Mo2S3Se (C2/m), sheet, 3 layers
functional: LDA
computed energy band gap: 0.92 eV
lab value: Mo2S3Se (alloy, P63/mmc): optical gap = 1.79 eV (1 layer, photoluminescence)